Calculated properties

TaVSe3 [C2/m] by r²SCAN+rVV10 => normalized volume derivative of the magnetic moment, (V/M)(dM/dV) 2.40, bulk modulus B 35.2 GPa
Lu2Mn2O7 [Fd-3m] by r²SCAN+U => zz component of the Lu electric-field-gradient tensor in its principal axis system -29.5 ×10²¹ V/m², EFG asymmetry parameter η at the Lu site 0.00, magnitude of e²qQ/h at the Lu site 2485 MHz, max. NQR freq. (Lu) 533 MHz, zz component of the Mn electric-field-gradient tensor in its principal axis system 2.83 ×10²¹ V/m², EFG asymmetry parameter η at the Mn site 0.00
CuCrV4O12 [C2] by r²SCAN+U and HSE06 (remark: signs depend on the cell's orientation) => e34 component of the piezoelectric stress tensor 0.19 C/m2, e36 component of the piezoelectric stress tensor -0.02 C/m2
Zn2SiO4-II, -3% strain along [001], no Poisson relaxation by PBEsol => mean distance to the closest neighbouring atom 1.726 angstrom, d_min(Zn–first shell) 1.941 angstrom, distance from zinc to the furthest atom in its first coordination sphere 1.945 angstrom
monoclinic Cu2AsCl6 [C2/c] by r²SCAN+U+rVV10 => number of 3d electrons per copper atom in filled states 9.6, E_F-referenced center of mass of the occupied Cu 3d partial DOS -2.78 eV, number of 4s electrons per arsenic atom in filled states 1.6, E_F-referenced center of mass of the occupied As 4s partial DOS -9.17 eV, number of 4p electrons per arsenic atom in filled states 2.2, number of 3p electrons per chlorine atom in filled states 5.4
Cu2CdSnS2Se2 [C2] by r²SCANh => calculated energy band gap 0.7 eV
monoclinic Sc3Ir2Ga4 [C2/m] by r2SCAN (remark: metallic, and in good metals electrons carry most of the heat) => B/G 2.23, compressional wave velocity 4.80 km s⁻¹, S-wave velocity V_S 2.54 km s⁻¹, average elastic wave velocity v_m 2.84 km s⁻¹, Debye temperature 329 K, glass limit of κ_lat 0.83 W/m-K
triclinic TlMnF6 [P-1] by r²SCAN+U => magnetization M 0.0 μB/atom
orthorhombic NiFeO(PO4) [Pnma] by r²SCAN+U => zz component of the P electric-field-gradient tensor in its principal axis system -1.04 ×10²¹ V/m², EFG asymmetry parameter η at the P site 0.31
chalcopyrite AgGaSe2, at a temperature of 300 K by r²SCAN+rVV10 => frequency at which the normalised accumulated lattice thermal conductivity for 100 nm crystallites reaches 50% 39 1/cm, frequency at which the normalised accumulated lattice thermal conductivity for 100 nm crystallites reaches 90% 110 1/cm
tetragonal GeP [I4mm] by HSE06 => calculated energy band gap 0.0 eV; vs observed: GeP (C2/m): band gap = 0.9 eV
AlB2-type CaGa2 by r2SCAN => DOS at the Fermi level 0.45 per eV per atom
cubic LiCl(100) on top of orthorhombic LaAsTe(001) by r²SCAN+rVV10 => work of separation per unit area 0.612 J/m^2, shortest distance across the interface 2.66 angstrom, potential step due to the interface dipole -0.282 eV
Ag8In8Te7Se8I [C2] by HSEsol => ρ_calc 5.88 g/cc, decomposition energy ΔE_d (compound minus competing phases) 51 meV atom⁻¹
AgAl3As2Se2 [P-4m2], Se on Al's site, site 1d at 0 0 0.5 by r²SCAN with HSE06 band edges => (+/0) CTL above the VBM 0.92 eV, (+/0) CTL below the CBM 1.15 eV, (0/-) CTL above the VBM 1.12 eV, (0/-) CTL below the CBM 0.94 eV
orthorhombic VWRhPt [Pmmm], sheared by +1.5% between the [100] and [001] axes by PET-OMat-S (machine-learned potential) => softest optical mode frequency at q = 0 (negative if unstable) 87.26 1/cm
orthorhombic Sr2BiZnO5 [Cmc21] by r2SCAN => unscreened Drude plasma energy 1.55 eV, minimum Drude plasma frequency over polarization directions 0.63 eV, lowest plasmon frequency 0.99 eV, threshold photon energy ħω_ib for interband absorption 2.33 eV, spectral width of the transmission window above the plasmon 1.34 eV, percentage of solar radiation absorbed by an opaque slab 83 %
RhAs2 [P21/c], Rh vacancy, in the growth that favours it most by r²SCAN with HSE06 band edges => defect formation energy of the 0 charge state for E_F at the valence band edge 3.46 eV, defect formation energy of the -2 charge state for E_F at the valence band edge 4.10 eV, defect formation energy of the -3 charge state for E_F at the valence band edge 4.97 eV
amorphous Si4O5N2, C on O's site by HSE06 (remark: this method missed its lab check in oxides; a learned potential made the glass; HSE06 spreads holes too much in silica) => standard deviation over sites of the vertical charge transition level above the VBM, charge +2 to +1 0.50 eV, standard deviation over sites of the vertical charge transition level above the VBM, charge +1 to 0 0.74 eV, standard deviation over sites of the vertical charge transition level above the VBM, charge 0 to -1 0.47 eV, standard deviation over sites of the vertical charge transition level above the VBM, charge -1 to 0 0.82 eV, standard deviation over sites of the vertical charge transition level above the VBM, charge -2 to -1 0.58 eV
monoclinic Te3SeO8 [C2], at 2 GPa by r2SCAN => softest optical mode frequency at q = 0 (negative if unstable) 57.02 1/cm
orthorhombic AlGa3N2AsSb [Pmm2] by WC => density of states N(E) averaged over approximately E_F ± 0.4 eV 0.211 states/eV per atom
C6H18F4O2P2Si [P21/c] by r²SCAN+rVV10 => conduction-band effective mass at 9° from the c axis 0.58 m0, electron effective mass along b 0.60 m0, electron eff. mass (9° off the (100) normal) 0.78 m0
monoclinic Ta2PtTe6 [C2/m] by r²SCAN+rVV10 => number of 5d electrons per platinum atom in filled states 8.9, E_F-referenced center of mass of the occupied Pt 5d partial DOS -3.94 eV, number of 5d electrons per tantalum atom in filled states 4.1, E_F-referenced center of mass of the occupied Ta 5d partial DOS -2.26 eV, number of 5s electrons per tellurium atom in filled states 1.8, E_F-referenced center of mass of the occupied Te 5s partial DOS -11.30 eV
monoclinic K2Li2ZrS4 [C2/m] by HSE06 => calculated energy band gap 2.2 eV